According to r2SCAN meta-GGA, In(SeO3)(OH) in P-1 has a maximum phonon frequency of 3680 cm⁻¹, a frequency of the highest longitudinal optical (LO) mode at the Γ point of 3679 cm⁻¹, an average phonon frequency of 537 cm⁻¹, a first-moment Debye temperature of 1031 K, a width of the largest phonon bandgap of 2578 cm⁻¹ and a phonon zero-point energy EZP of 99.9 meV atom⁻¹.
At the r2SCAN meta-GGA level, Sc4CoPdCu2 in R-3m (remark: metallic, and in good metals electrons carry most of the heat) shows a K/μ of 2.36, a vl of 5.20 km s⁻¹, a shear sound velocity of 2.71 km s⁻¹, an average sound speed v_avg of 3.03 km s⁻¹, a Debye temperature θD of 351 K and a minimum lattice thermal conductivity of 0.90 W/(m·K).
At the r2SCAN+U level, La2CoMnO6 in R-3 (at 300 K) shows a heat-carrier mean free path (median) of 2.9 nm, a median speed of heat-carrying phonons of 2.4 km s⁻¹ and a median lifetime of the phonons responsible for heat conduction of 1.6 ps.
According to r2SCAN+rVV10, PdAuTe4 in P2/m has a 5p-projected electron count per Te site in the occupied bands of 4.1 and an EF-referenced center of mass of the occupied Te 5p partial DOS of -3.52 eV.
According to r2SCAN meta-GGA, Ti4Ni2Zn5 in P2/m has a net spin moment of 0.01 Bohr magnetons per atom.
At the HSE06 hybrid DFT level, dinickel boride in I4/mcm shows a bulk modulus K at the HSE06 level of 270 GPa, an elastic shear modulus μ at the HSE06 level of 106 GPa and a HSE06 Young's modulus of 281 GPa. Measurements on Ni2B (I4/mcm) find a bulk modulus of 236.8 GPa (powder, high-pressure X-ray diffraction).
At the r2SCAN+rVV10 level, MgZnGe2As4 in P222_1 shows a mean atomic volume of 23.3 Å3/atom.
According to r2SCAN meta-GGA, CuBSe2 in C2/m (T = 300 K) has a phonon frequency below which 50% of the heat is carried of 57 cm⁻¹ and a phonon frequency below which 90% of the heat is carried of 155 cm⁻¹.
At the r2SCAN+rVV10 level, a neutral Sb vacancy in Ga4SbAs3 in P-43m (Sb-rich) shows a defect formation energy (no ionic relaxation) of 3.57 eV.
At the r2SCAN meta-GGA level, Ca2Pt2In3 in C2/m shows a mean Bader charge on calcium atoms of 1.39 e, a mean Bader charge on platinum atoms of -1.57 e and a mean Bader charge on indium atoms of 0.11 e.
At the r2SCAN meta-GGA level, a (001) slab of LiPrO2 in P2_1/c (terminated by O over LiPrO, from the bulk band edges) (remark: 4f levels left out) shows a CBM depth below vacuum of 1.38 eV.
According to r2SCAN meta-GGA, BaWN3 in P2 has an n-type DOS effective mass of 0.92 m0, a conduction band effective density of states Nc at room temperature of 2.2e+19 cm⁻³, an energy distance from the lowest conduction band to the next of 1.15 eV, an effective mass of holes of 2.2 m0, a density of states effective mass of holes of 3.1 m0 and a NV (300 K) of 1.4e+20 cm⁻³.
According to r2SCAN meta-GGA, Pt2AuSn4 in R-3m (remark: metallic, and in good metals electrons carry most of the heat) has a K/μ of 3.80, a vl of 3.52 km s⁻¹, a shear sound velocity of 1.56 km s⁻¹, an average sound speed v_avg of 1.76 km s⁻¹, a Debye temperature θD of 186 K and a minimum lattice thermal conductivity of 0.47 W/(m·K).
At the r2SCAN+rVV10 level, lithium tin trichloride in R3c shows a principal component of the electric field gradient at the lithium site of 0.035 ×10²¹ V/m², an EFG asymmetry parameter η at the Li site of 0.00, a Li quadrupolar coupling constant CQ (absolute value) of 0.034 MHz, a highest pure quadrupole resonance frequency of lithium of 0.017 MHz, a principal component of the electric field gradient at the tin site of -12.5 ×10²¹ V/m² and an EFG asymmetry parameter η at the Sn site of 0.00.
According to r2SCAN+rVV10 with HSE06 band edges, In2Se3-oct on SbI3 (remark: this method failed a lab check: barrier for holes) has a band offset VBM(SbI3) − VBM(In2Se3-oct) of 0.390 eV.
According to r2SCAN meta-GGA, Er3ONS2 in C2/m (remark: 4f levels left out) has a ΔE_hull of 7 meV atom⁻¹ and a volumetric mass density of 7.57 g/cm^3.
According to r2SCAN+U+rVV10 shifted to the HSE06 gap, Li2MnSnBr6 in R3 has an E_onset (direct absorption, α = 1/μm) of 3.89 eV, a theoretical onset energy in excess of the band gap Eg of 0.15 eV, an E_onset (direct absorption, α = 10/μm) of 3.97 eV, an α_dir(589 nm) of 0.00 per μm and a limiting efficiency of a 0.5-micrometre-thick solar cell based on the direct absorption spectrum of 0.1 %.
At the G0W0 with spin-orbit coupling level, CdZn3Te4 in P-4m2 shows a theoretical band gap of 2.00 eV.
At the r2SCAN meta-GGA level, TiNi5 in Cmmm shows a site-projected magnetic moment of Ti of -0.15 μ_B.
According to r2SCAN+rVV10, tetragonal CuAl2(101)/rhombohedral NaRhO2(10-14) (remark: this method failed a lab check: work of separation) has a work of interfacial separation of 2.46 J/m^2.
According to HSE06+BSE, sodium hexafluorohafnate in P-31m has a lowest direct exciton binding energy of 3.341 eV, a spectral position of the lowest-energy bright exciton of 6.955 eV and a 589 nm refractive index with excitonic contributions included of 1.496.
At the HSE06 hybrid DFT level, CsMgPS4 in P2_1/m shows a theoretical Eg (direct) of 3.46 eV and a theoretical band gap with SOC of 3.46 eV.
At the PBEsol+SOC level, KLi2Bi in Pmmn shows an E_form of -0.49 eV atom⁻¹.
According to r2SCAN meta-GGA, a (010) slab of PbTi2O6 in Pbcn has a surface energy σ of 1.08 J/m^2.
At the PET-MAD-S 1.6 (machine-learned potential) level, NaInSiF6 in P312 shows a lowest zone-center optical phonon frequency (negative if imaginary) of 27.30 cm⁻¹.
At the r2SCAN meta-GGA level, Tb12Os5C15 in P-62m shows a shortest C–C bond length of 1.33 Å, a shortest Os–C bond length of 1.86 Å and a shortest Tb–C bond length of 2.40 Å.
At the r2SCAN meta-GGA level, In2NpSbO8 in Cmmm shows a mean atomic volume of 13.0 Å3/atom.
At the r2SCAN meta-GGA level, Y2Ni4CuSb3 in P-4m2 shows a R at λ = 450 nm of 39 %, a R at λ = 550 nm of 40 %, a R at λ = 633 nm of 45 % and a R at λ = 650 nm of 46 %.
According to BEEF-vdW, a (010) slab of TiTa2Se4 in C2/m (8.5 Å thick layer) (remark: doubtful: it includes the strain energy of another functional's geometry) has a surface energy σ of 1.01 J/m^2.
According to r2SCAN+rVV10, MgHgTe2 in I-42d has a theoretical EP at the smallest direct gap of 9.94 eV.
According to PET-MAD-S 1.6 (machine-learned potential), Au2CdSiTe4 in I-42m has an E_form of -0.15 eV atom⁻¹.
At the r2SCAN meta-GGA level, SrCa2Ag in Cmcm shows an elastic modulus c44 of 3.5 GPa, an elastic modulus c55 of 15.7 GPa and an elastic modulus c66 of 13.6 GPa.